Calculated properties

formula  symmetry  theory  result  experiment
Lu2O7Si2  P21/c  PBEsol  shear modulus (VRH average) 69.67 GPa; aggregate Young's modulus Y (VRH) 180.6 GPa; Poisson's ratio (Hill) 0.296; longitudinal wave velocity of the polycrystalline aggregate 6.168 km s⁻¹; transverse acoustic velocity vT in polycrystalline form 3.320 km s⁻¹  Lu2O7Si2 (beta (type C), C2/m): Young's modulus 198 GPa (ceramic, 300 K, nanoindentation)
CdLu2SiO6  R-3  SevenNet-l3i5 (machine-learned potential)  shear modulus (VRH average) 56.01 GPa; aggregate Young's modulus Y (VRH) 147.3 GPa; elastic stiffness c11 268.3 GPa; elastic stiffness c12 136.0 GPa; elastic stiffness c13 54.93 GPa; elastic stiffness c33 201.5 GPa  -
AlBGa4N6  R3  PET-OMAD-S (machine-learned potential)  shear modulus (VRH average) 122.1 GPa; aggregate Young's modulus Y (VRH) 305.8 GPa; elastic stiffness c11 382.4 GPa; elastic stiffness c12 140.4 GPa; elastic stiffness c13 100.9 GPa; elastic stiffness c33 401.3 GPa  -
BGeNaO4  I-4  MACE-MPA-0+D3(BJ) (machine-learned potential)  shear modulus (VRH average) 45.84 GPa; aggregate Young's modulus Y (VRH) 117.4 GPa; elastic stiffness c11 168.3 GPa; elastic stiffness c12 47.27 GPa; elastic stiffness c13 61.58 GPa; elastic stiffness c33 129.3 GPa  -
Ba4S3Sr2Te3  Cm  PET-OMat-S (machine-learned potential)  shear modulus (VRH average) 20.06 GPa; aggregate Young's modulus Y (VRH) 50.19 GPa; maximum zone-centre vibrational frequency of the computational cell 189.8 cm⁻¹; Ba2SrS3–Ba2SrTe3 mixing energy (P-3m1 endmembers as reference) 57.06 meV/atom; Poisson's ratio (Hill) 0.251; longitudinal wave velocity of the polycrystalline aggregate 3.656 km s⁻¹  -
ordered CaGe0.5Si0.5  Amm2  PET-MAD-S 1.6 (machine-learned potential)  shear modulus (VRH average) 39.23 GPa; aggregate Young's modulus Y (VRH) 92.63 GPa; Poisson's ratio (Hill) 0.181; longitudinal wave velocity of the polycrystalline aggregate 5.705 km s⁻¹; transverse acoustic velocity vT in polycrystalline form 3.561 km s⁻¹; Debye temperature from elastic constants 403.4 K  -
BaSrO2  P4/mmm  LDA  shear modulus (VRH average) 48.27 GPa; aggregate Young's modulus Y (VRH) 123.5 GPa; elastic stiffness c11 155.2 GPa; elastic stiffness c12 71.98 GPa; elastic stiffness c13 51.99 GPa  -
MgCdHg2Se4  I-42m  PET-OMAD-S+D3(BJ) (machine-learned potential)  shear modulus (VRH average) 12.90 GPa; aggregate Young's modulus Y (VRH) 35.82 GPa; elastic stiffness c11 63.48 GPa; elastic stiffness c12 50.14 GPa; elastic stiffness c13 48.88 GPa; elastic stiffness c33 61.06 GPa  -
Ge2Pt4Zn  P4/mmm  PET-OMat-S (machine-learned potential)  shear modulus (VRH average) 45.45 GPa; aggregate Young's modulus Y (VRH) 124.7 GPa; elastic stiffness c11 229.3 GPa; elastic stiffness c12 153.3 GPa; elastic stiffness c13 121.7 GPa; elastic stiffness c33 212.8 GPa  -
AgCdS4TlZn  I-4  MACE-MPA-0 (machine-learned potential)  shear modulus (VRH average) 14.83 GPa; aggregate Young's modulus Y (VRH) 40.44 GPa; maximum zone-centre vibrational frequency of the computational cell 276.3 cm⁻¹; AgCd2TlS4–AgZn2TlS4 mixing energy (I-42m endmembers as reference) -1.925 meV/atom; Poisson's ratio (Hill) 0.364; longitudinal wave velocity of the polycrystalline aggregate 3.646 km s⁻¹  -
Zr2Zn2GaAl  P-6m2  PET-OMAD-S (machine-learned potential)  shear modulus (VRH average) 76.27 GPa; aggregate Young's modulus Y (VRH) 185.8 GPa; elastic stiffness c11 216.1 GPa; elastic stiffness c12 61.62 GPa; elastic stiffness c13 68.28 GPa; elastic stiffness c33 165.4 GPa  -
Sn2TaV  I4mm  PET-OMAD-S (machine-learned potential)  shear modulus (VRH average) 40.39 GPa; aggregate Young's modulus Y (VRH) 106.4 GPa; elastic stiffness c11 137.9 GPa; elastic stiffness c12 91.99 GPa; elastic stiffness c13 61.19 GPa; elastic stiffness c33 165.3 GPa  -
Nb4Au  C2/m  MACE-MPA-0 (machine-learned potential)  shear modulus (VRH average) 55.78 GPa; aggregate Young's modulus Y (VRH) 153.2 GPa; Poisson's ratio (Hill) 0.373; longitudinal wave velocity of the polycrystalline aggregate 5.133 km s⁻¹; transverse acoustic velocity vT in polycrystalline form 2.307 km s⁻¹; Debye temperature from elastic constants 295.5 K  -
Cl4Li2Mn  I-42m  PBEsol  shear modulus (VRH average) 5.10 GPa; aggregate Young's modulus Y (VRH) 13.47 GPa; elastic stiffness c11 14.58 GPa; elastic stiffness c12 9.58 GPa; elastic stiffness c13 11.84 GPa; elastic stiffness c33 19.41 GPa  -
K3Au3As2  R-3m  r2SCAN  shear modulus (VRH average) 9.88 GPa; aggregate Young's modulus Y (VRH) 26.28 GPa; elastic stiffness c11 38.97 GPa; elastic stiffness c12 12.56 GPa; elastic stiffness c13 20.00 GPa; elastic stiffness c33 54.59 GPa  -
AlCuNiSc  P-3m1  SevenNet-0 (machine-learned potential)  shear modulus (VRH average) 34.41 GPa; aggregate Young's modulus Y (VRH) 93.35 GPa; elastic stiffness c11 164.1 GPa; elastic stiffness c12 93.41 GPa; elastic stiffness c13 82.04 GPa; elastic stiffness c33 139.1 GPa  -